Task: estimate the r²SCAN result for SnN3 [R-3m, #166] (remark: doubtful).
Answer: density of electronic states g(E) within roughly 0.2 eV on either side of the Fermi level 0.044 states/eV per atom

Task: estimate the PBE result for NbAl [I41/amd].
Answer: density of electronic states g(E) within roughly 0.2 eV on either side of the Fermi level 0.571 states/eV per atom and average Fermi velocity 4.293 10⁵ m/s

Task: estimate the PBE result for Pt [Fm-3m].
Answer: density of electronic states g(E) within roughly 0.2 eV on either side of the Fermi level 1.881 states/eV per atom, average Fermi velocity 4.051 10⁵ m/s, Voigt–Reuss–Hill shear modulus 55.56 GPa, Young's modulus E in the Hill approximation 155.2 GPa, elastic tensor component C11 307.8 GPa and elastic tensor component C12 220.4 GPa
When it is measured, the shear modulus is 64 GPa (approximate, sample dependent), the Young's modulus is 167 GPa (293 K), the C11 is 346.7 GPa (fcc, 298 K) and the C12 is 254 GPa (extrapolated to 0 K).

Q: What does LDA give for YC6 [Pm-3m, #221]?
A: The density of electronic states g(E) within roughly 0.2 eV on either side of the Fermi level is 0.251 states/eV per atom.

Q: What does LDA give for TiNb2N3 [P-6m2, #187] (at the lattice parameters of TiW2N3)?
A: The density of electronic states g(E) within roughly 0.2 eV on either side of the Fermi level is 0.361 states/eV per atom.

Q: What does r²SCAN give for Ta [Im-3m]?
A: The density of electronic states g(E) within roughly 0.2 eV on either side of the Fermi level is 1.251 states/eV per atom, the average Fermi velocity is 6.190 10⁵ m/s, the Drude ħω_p (rms average over x, y and z) is 8.844 eV and the orientation-averaged ρλ product is 4.331 10⁻¹⁶ Ω m².
When Ta (Im-3m) is measured, the plasma energy is 6.2 eV.

Q: What does optB86b-vdW give for MnP-type iridium monosilicide?
A: The density of electronic states g(E) within roughly 0.2 eV on either side of the Fermi level is 0.364 states/eV per atom.

Q: What does SCAN give for δ′-NbN [P63/mmc]?
A: The density of electronic states g(E) within roughly 0.2 eV on either side of the Fermi level is 0.182 states/eV per atom and the average Fermi velocity is 4.850 10⁵ m/s.

Task: estimate the WC+SOC result for cobalt arsenide (CoAs) [P63/mmc, #194].
Answer: density of electronic states g(E) within roughly 0.2 eV on either side of the Fermi level 0.617 states/eV per atom and average Fermi velocity 4.745 10⁵ m/s

Q: What does LDA give for AgLa [Pm-3m]?
A: The density of electronic states g(E) within roughly 0.2 eV on either side of the Fermi level is 1.056 states/eV per atom, the average Fermi velocity is 4.872 10⁵ m/s, the Drude ħω_p (rms average over x, y and z) is 5.442 eV and the orientation-averaged ρλ product is 9.429 10⁻¹⁶ Ω m².

Q: What does revPBE give for TiAgIr2 [P4/mmm, #123] (at the lattice parameters of TiAgAl2)?
A: The density of electronic states g(E) within roughly 0.2 eV on either side of the Fermi level is 0.862 states/eV per atom and the average Fermi velocity is 2.863 10⁵ m/s.

Task: estimate the r²SCAN result for TaW2CN2 [P-6m2, #187].
Answer: density of electronic states g(E) within roughly 0.2 eV on either side of the Fermi level 0.294 states/eV per atom

Q: What does PBEsol give for Sn2Co [I4/mcm, #140]?
A: The density of electronic states g(E) within roughly 0.2 eV on either side of the Fermi level is 0.496 states/eV per atom, the Drude ħω_p (rms average over x, y and z) is 4.530 eV, the ħω_p,ab is 4.888 eV, the c-axis unscreened plasma energy is 3.712 eV, the orientation-averaged ρλ product is 13.88 10⁻¹⁶ Ω m² and the product of resistivity and electron mean free path in the ab plane is 12.08 10⁻¹⁶ Ω m².

Task: estimate the SCAN result for RhCuAl2 [P4/mmm, #123].
Answer: density of electronic states g(E) within roughly 0.2 eV on either side of the Fermi level 0.272 states/eV per atom and average Fermi velocity 7.798 10⁵ m/s

Q: What does WC give for rock-salt zirconium mononitride (under biaxial strain of -2.25% in the (001) plane, other dimensions fixed)?
A: The density of electronic states g(E) within roughly 0.2 eV on either side of the Fermi level is 0.307 states/eV per atom, the average Fermi velocity is 10.80 10⁵ m/s, the energy relative to the unstrained structure is 27.72 meV atom⁻¹ and the average in-plane stress (tensile positive) is -17.91 GPa.

Q: What does PBEsol+SOC give for L10 PtZn [P4/mmm, #123] (P = 2.5 GPa)?
A: The density of electronic states g(E) within roughly 0.2 eV on either side of the Fermi level is 0.217 states/eV per atom and the average Fermi velocity is 10.94 10⁵ m/s.

Q: What does AM05 give for epsilon-hafnium dihydride [I4/mmm, #139]?
A: The density of electronic states g(E) within roughly 0.2 eV on either side of the Fermi level is 0.169 states/eV per atom.

Q: What does r²SCAN give for TiRhCoAl [P4mm, #99]?
A: The density of electronic states g(E) within roughly 0.2 eV on either side of the Fermi level is 0.584 states/eV per atom, the average Fermi velocity is 2.900 10⁵ m/s, the Drude ħω_p (rms average over x, y and z) is 3.370 eV, the ħω_p,ab is 3.836 eV, the c-axis unscreened plasma energy is 2.156 eV and the orientation-averaged ρλ product is 14.60 10⁻¹⁶ Ω m².

Task: estimate the PBE result for CaCu2Si2 [I4/mmm].
Answer: density of electronic states g(E) within roughly 0.2 eV on either side of the Fermi level 0.301 states/eV per atom

Task: estimate the PW91 result for Hf2Ge [I4/mcm, #140] (+0.75% equibiaxial strain in (001)).
Answer: density of electronic states g(E) within roughly 0.2 eV on either side of the Fermi level 0.396 states/eV per atom

Task: estimate the r²SCAN result for ThCr2Si2-type BaPd2As2.
Answer: density of electronic states g(E) within roughly 0.2 eV on either side of the Fermi level 0.436 states/eV per atom

Q: What does r²SCAN give for Sc3YN [Pm-3m]?
A: The density of electronic states g(E) within roughly 0.2 eV on either side of the Fermi level is 1.745 states/eV per atom, the elastic tensor component C11 is 71.13 GPa, the elastic tensor component C12 is 79.94 GPa, the elastic tensor component C44 is 32.20 GPa, the Drude ħω_p (rms average over x, y and z) is 4.202 eV and the orientation-averaged ρλ product is 7.635 10⁻¹⁶ Ω m².

Q: What does PBEsol give for Ti3NbCN3 [P4mm, #99]?
A: The density of electronic states g(E) within roughly 0.2 eV on either side of the Fermi level is 0.376 states/eV per atom, the Voigt–Reuss–Hill shear modulus is 196.8 GPa, the Young's modulus E in the Hill approximation is 484.8 GPa, the elastic tensor component C11 is 538.8 GPa, the elastic tensor component C12 is 242.1 GPa and the elastic tensor component C13 is 116.0 GPa.

Task: estimate the vdW-DF-cx result for B2 CoAl [Pm-3m].
Answer: density of electronic states g(E) within roughly 0.2 eV on either side of the Fermi level 0.427 states/eV per atom, average Fermi velocity 3.184 10⁵ m/s, Drude ħω_p (rms average over x, y and z) 4.017 eV and orientation-averaged ρλ product 17.16 10⁻¹⁶ Ω m²